With DFT (r2SCAN), we obtain for CoRh2Ir (space group I4/mmm) a lightness (L*) of 90, a colour parameter a* of 0.00, a colour coordinate b* of 1 and a metric chroma C*ab of 1.
With DFT (r2SCAN), we obtain for Ca2MoO4 (space group Fd-3m) a shear elastic modulus of 42 GPa and an E-modulus of 113 GPa.
Calculations on CaN6 (space group Fddd) (-3.6% biaxial strain in the (100) plane, other dimensions held) with hybrid DFT (HSE06) yield a theoretical direct band gap of 4.689 eV, a strain-induced change in total energy of 13.90 meV atom⁻¹ and an average in-plane normal stress (+ tensile, − compressive) of -4.472 GPa.
Calculations on Sc2Al4WO12 (space group R-3) with r2SCAN, of the electrons alone, at long wavelengths yield a Δn of 0.022 and a n of 2.061.
Calculations on Fe3Pt12Ga (space group P4/mmm) with DFT (r2SCAN) yield a Fe 3d PDOS at EF (states/eV/Fe atom) of 0.30, a Pt 5d PDOS at EF (states/eV/Pt atom) of 0.75, a Ga 4s PDOS at EF (states/eV/Ga atom) of 0.039 and a Ga 4p PDOS at EF (states/eV/Ga atom) of 0.086.
Calculations on Hf6VSb2 (space group P-62m) with DFT (r2SCAN) yield a shear elastic modulus of 47.7 GPa, an E-modulus of 126 GPa, a Poisson's coefficient ν of 0.32, a crystallographic density Dx of 11.9 g/cm³, a bulk modulus of 118 GPa and a universal anisotropy index A^U of 1.3.
With DFT (r2SCAN), we obtain for Sc2Zr3Al3 (space group Pm) a stiffness matrix element C11 of 168 GPa, a stiffness matrix element C12 of 48.0 GPa, a stiffness matrix element C13 of 42.3 GPa, a stiffness matrix element C22 of 163 GPa, a stiffness matrix element C23 of 67.8 GPa and a stiffness matrix element C33 of 158 GPa.
Calculations on Ni with DFT (PBEsol) yield a largest atomic magnetic moment of 0.67 μ_B, a magnetisation μ0M of 0.71 T, a Fermi-level spin polarization magnitude of 80 % and an energy of the lowest non-ferromagnetic order relative to the ferromagnetic state of 55 meV per magnetic atom. In the lab, it shows an ordered moment of 0.6 μB (for Ni, reduced to saturation at 0 K) and a saturation magnetisation of 0.608 T (fcc).
Calculations on huntite-type LaFe3(BO3)4 with r2SCAN+U yield a formation energy per atom of -2.50 eV/atom.
Calculations on YCr2Al20 (space group Fd-3m) with DFT (r2SCAN) yield a logarithmic derivative of the magnetic moment with respect to volume of 3.02 and a bulk modulus of 93.2 GPa.
With r2SCAN+rVV10, we obtain for CmBr2Cl6 (space group P-1) a M_tot of 6.04 μB per formula unit, a magnetisation μ0M of 0.26 T and a spin polarisation at the Fermi level of 69 %.
Calculations on Cu2HgSiSeS3 (space group Cm) with r2SCAN+SOC (remark: The undoped crystal's own electrons and holes change the coefficient by 10 μV/K or more up to 10¹⁸ per cm³ at 600 K and up to 10¹⁹ at 900 K, and the second set's often at heavier doping and lower temperature too. Those values, of which some even have their sign reversed, hang on the gap, and on giving electrons and holes the same relaxation time. r2SCAN usually makes a gap too narrow. HSE06 gives these bands a gap of 1.39 eV) yield an intrinsic conductivity per unit relaxation time (σ/τ) along the best-conducting principal axis at T = 300 K of 2.8e-05 ×10¹⁸ per Ω m s, an intrinsic conductivity per unit relaxation time (σ/τ) along the best-conducting principal axis at T = 600 K of 0.026 ×10¹⁸ per Ω m s, an intrinsic conductivity per unit relaxation time (σ/τ) along the best-conducting principal axis at T = 900 K of 0.34 ×10¹⁸ per Ω m s, an undoped electrical conductivity over relaxation time along the second principal axis at 300 K of 2e-05 ×10¹⁸ per Ω m s, an undoped electrical conductivity over relaxation time along the second principal axis at 600 K of 0.022 ×10¹⁸ per Ω m s and an undoped electrical conductivity over relaxation time along the second principal axis at 900 K of 0.30 ×10¹⁸ per Ω m s.